DFT results

Task: estimate the PET-OMat-S (machine-learned potential) result for WC-type BRu.
Answer: cell volume per atom 10.1 Å^3/atom

Q: What does DFT (r2SCAN) give for KCu(HSeO3)2Cl in P2/c?
A: The cell volume per atom is 14.6 Å^3/atom.

Task: estimate the DFT (r2SCAN) result for GaInIr₂ in P4/mmm, no. 123.
Answer: cell volume per atom 15.3 Å^3/atom

Task: estimate the rVV10 result for HfS₄Te in C2/m, no. 12.
Answer: cell volume per atom 24.1 Å^3/atom

Q: What does r²SCAN+SOC give for Al₃As₂Ga₂Sb₃ in R3m, no. 160 (at p = 1.5 GPa)?
A: The cell volume per atom is 25.9 Å^3/atom.

Task: estimate the DFT (r2SCAN) result for Si₂W₃ in P4/mbm, no. 127.
Answer: cell volume per atom 14.3 Å^3/atom

Q: What does r²SCAN+U give for K2TlNiF6 in R-3?
A: The cell volume per atom is 15.9 Å^3/atom.

Q: What does r²SCAN+U give for ClCrFO₂V in I4/m, no. 87?
A: The cell volume per atom is 14.2 Å^3/atom.

Task: estimate the DFT (r2SCAN) result for BiPb in P6̄m2, no. 187.
Answer: cell volume per atom 31.3 Å^3/atom

Q: What does r²SCAN+rVV10 give for AlO₄RbTi in P6₃, no. 173?
A: The cell volume per atom is 16.8 Å^3/atom.

Q: What does hybrid DFT (HSE06) give for Mg₂Se₃Sr in Immm, no. 71?
A: The cell volume per atom is 23.9 Å^3/atom.

Q: What does PET-OMat-S (machine-learned potential) give for CoFePt₄Ta₂ in Cmmm, no. 65?
A: The cell volume per atom is 14.8 Å^3/atom.

Q: What does DFT (r2SCAN) give for CaCu3PdZn2 in Fmm2 (+0.8% biaxial strain in the (001) plane)?
A: The cell volume per atom is 15.3 Å^3/atom.

Q: What does r²SCAN+rVV10 give for double perovskite Bi₂MnNiO₆ in P2₁/c, no. 14?
A: The cell volume per atom is 11.4 Å^3/atom.

Q: What does MACE-MPA-0 (machine-learned potential) give for Cs₂Pt₃Se₄ in Fmmm, no. 69?
A: The cell volume per atom is 31.3 Å^3/atom.

Q: What does r²SCAN+rVV10 give for AgAlHg₂S₄ in I4̄2m, no. 121?
A: The cell volume per atom is 23.2 Å^3/atom.

Task: estimate the SCAN result for AsKSn in P6₃mc, no. 186 (-2% (101̄0) biaxial strain).
Answer: cell volume per atom 30.6 Å^3/atom
As measured, unstrained AsKSn (P63mc) has a volume of 31.13 Å³/atom (diffraction).

Q: What does hybrid DFT (HSE06) give for GeHf₂Sb₂Si in P4̄m2, no. 115?
A: The cell volume per atom is 20.2 Å^3/atom.

Q: What does r²SCAN+U give for CaCuF₆Pd in P4₂nm, no. 102?
A: The cell volume per atom is 13.6 Å^3/atom.

Task: estimate the r²SCAN+U result for BrCrHoO₄ in P1̄, no. 2.
Answer: cell volume per atom 16.1 Å^3/atom

Task: estimate the HISS result for Mo₉NbW₂ in Immm, no. 71 (+1.5% (010) biaxial strain).
Answer: cell volume per atom 15.8 Å^3/atom

Task: estimate the r²SCAN+U result for MnO₈PbSe₂ in R32, no. 155.
Answer: cell volume per atom 13.6 Å^3/atom

Q: What does r²SCANh give for B₁₅Bi₂K₇O₃₀Pb in R32, no. 155?
A: The cell volume per atom is 14.3 Å^3/atom.
In the lab, it shows a volume of 13.91 Å³/atom (296 K, diffraction).

Task: estimate the DFT (r2SCAN) result for NiSnZn in F4̄3m, no. 216.
Answer: cell volume per atom 16.9 Å^3/atom

Task: estimate the rSCAN result for MgPb₂SSe₂ in Cmc2₁, no. 36.
Answer: cell volume per atom 27.3 Å^3/atom

Task: estimate the PET-OMat-S (machine-learned potential) result for La3Cu4Ga4 in I-43m.
Answer: cell volume per atom 20.4 Å^3/atom

Task: estimate the r²SCAN+D3(BJ) result for BiSc₅Se₆Te₃ in P3m1, no. 156.
Answer: cell volume per atom 27.0 Å^3/atom

Task: estimate the DFT (r2SCAN) result for AuInSb2 in P4mm.
Answer: cell volume per atom 24.3 Å^3/atom

Q: What does r²SCAN+rVV10 give for SrBiMgSbO6 in R3?
A: The cell volume per atom is 12.7 Å^3/atom.

Q: What does DFT (r2SCAN) give for AgYZr₂ in P4mm, no. 99?
A: The cell volume per atom is 23.7 Å^3/atom.

Q: What does DFT (r2SCAN) give for Si₃SrY in Cmcm, no. 63?
A: The cell volume per atom is 22.1 Å^3/atom.

Q: What does DFT (r2SCAN) give for Gd₂La₂N₃O in Pm, no. 6?
A: The cell volume per atom is 16.6 Å^3/atom.